{"formula": "orthorhombic TiY2O5", "sg": "Pnma, no. 62", "xc": "DFT-HSE06", "static dielectric constant κ": 14.4}
{"formula": "IrSc2O6", "sg": "P-31m, no. 162", "xc": "DFT-r2SCAN", "formation energy from the elements [eV/atom]": -2.32}
{"formula": "IrBaAs", "sg": "P213, no. 198", "xc": "HSE06, intrinsic part, bands filled at 300 K", "spin Hall conductivity σ_SH from the HSE06 hybrid functional [ħ/e S/cm]": 203, "HSE06 spin Hall conductivity with spin polarization parallel to the spin current [ħ/e S/cm]": 9}
{"formula": "Ni2GeSe4", "sg": "P-4m2, no. 115", "xc": "r²SCAN+rVV10", "computed electronic band gap [eV]": 0.00}
{"formula": "ordered K0.5Na0.5N3", "sg": "P4/mcc, no. 124", "xc": "DFT-r2SCAN", "mass density [g cm⁻³]": 2.12, "energy above the convex hull of competing phases [meV atom⁻¹]": 22, "E_coh per atom [eV/atom]": 3.97}
{"formula": "MnSbS2Cl", "sg": "Pnma, no. 62", "xc": "r²SCAN+rVV10", "degree of spin polarisation of a current flowing in the best direction [%]": 0.0, "maximal altermagnetic spin-splitting energy [eV]": 0.00, "mean altermagnetic spin-splitting energy ⟨ΔE⟩ [eV]": 0.000, "energy of the lowest non-altermagnetic order relative to the lowest altermagnetic order [meV per magnetic atom]": -7.0}
{"formula": "TiHf2S6", "sg": "C2/m, no. 12", "case": "nanosheet, 1 ML", "xc": "DFT (LDA)", "energy of cleavage [J/m^2]": 0.28}
{"formula": "Ag3RhCa2", "sg": "R-3m, no. 166", "xc": "PET-OMAD", "thermal pressure coefficient at 300 K from a machine-learning potential [MPa/K]": 3.64}
{"formula": "NbScMg2O6", "sg": "R3, no. 146", "xc": "r²SCAN, static, by perturbation theory", "powder average of the second-order non-linear coefficient d at zero frequency [pm/V]": 4.64, "maximum co-polarised NLO coefficient d in the static limit [pm/V]": 9.89}
{"formula": "TiP2OS6", "sg": "Fdd2, no. 43", "xc": "DFT-r2SCAN", "cell volume per atom [A^3/atom]": 29.9}
{"formula": "GaIn2Cu3O6", "sg": "P-3m1, no. 164", "xc": "HSEsol", "computed E_g (direct) [eV]": 2.747}
{"formula": "SnGeBi4Se8", "sg": "Cm, no. 8", "case": "nanosheet, 1 ML", "xc": "MACE-MPA-0+D3(BJ) (machine-learned potential)", "energy of cleavage [J/m^2]": 0.36}
{"formula": "D023 Pd3Mn", "xc": "DFT-r2SCAN", "cell volume per atom [A^3/atom]": 14.9, "observed": "volume = 14.83 Å³/atom (diffraction)"}
{"formula": "AgTe3", "sg": "Im-3m, no. 229", "xc": "optB86b-vdW", "cell volume per atom [A^3/atom]": 28.3, "observed": "AgTe3 (R3m): volume = 28.44 Å³/atom (diffraction)"}
{"formula": "KCsAsP2", "sg": "Fmmm, no. 69", "xc": "r²SCAN+rVV10", "computed Kane energy parameter of the lowest vertical band-to-band transition [eV]": 0.02}
{"formula": "Mn2NiO5", "sg": "P-1, no. 2", "xc": "DFT-PBE", "computed direct band gap [eV]": 0.70}
{"formula": "KPbFe2O3F3", "sg": "Pc", "case": "transition: Néel", "xc": "r²SCAN+U fit to orders", "Weiss constant from a fit to ordered spin states [K]": -1159, "width of the magnon spectrum from mapping the energies of magnetic orders onto a spin model [meV]": 113, "magnon speed from a fit to the energies of magnetic configurations [km s⁻¹]": 40.3}
{"formula": "Fe2OsIr", "sg": "Fm-3m", "xc": "DFT-r2SCAN", "max. atomic moment [μB]": 3.19, "magnetisation μ_0M [T]": 0.00, "absolute spin polarisation at the Fermi level [%]": 0.0, "lowest energy among non-FM spin configurations, referenced to FM [meV per magnetic atom]": -235}
{"formula": "USr3O6", "sg": "P21/c, no. 14", "case": "temperature: 300", "xc": "Boltzmann equation in r²SCAN", "average κ_L at 300 K (BTE, r2SCAN) [W/m-K]": 1.45}
{"formula": "cubic BaF2", "sg": "Fm-3m", "xc": "LDA (VWN)", "electron effective mass [mₑ]": 0.48}
{"formula": "GeCH3F3", "sg": "R3m, no. 160", "xc": "rev-vdW-DF2", "mass density [g cm⁻³]": 2.32, "energy above the convex hull of competing phases [meV atom⁻¹]": 16}
{"formula": "strontiofluorite (SrF2)", "xc": "DFT-PBEsol", "Poisson's ratio (Voigt–Reuss–Hill average)": 0.295, "longitudinal wave speed c_L in a polycrystal [km s⁻¹]": 5.223, "polycrystalline transverse sound velocity [km s⁻¹]": 2.817, "elastic-constant Debye temperature T_D [K]": 372.3, "observed": "Poisson's ratio = 0.288 (260 K, Hill average of single-crystal elastic constants), longitudinal speed of sound = 5.248 km/s (fluorite, 295 K, Hill average of single-crystal constants, ultrasonic pulse), transverse speed of sound = 2.84 km/s (fluorite, polycrystal), Debye temperature = 382 K (fluorite, low-temperature limit)"}
{"formula": "spinel Rh2CdO4", "xc": "DFT-PBEsol", "remark": "doubtful", "static dielectric constant κ": 13.0}
{"formula": "CsYS2O8", "sg": "P-3, no. 147", "xc": "DFT-HSE06", "computed electronic band gap [eV]": 7.38}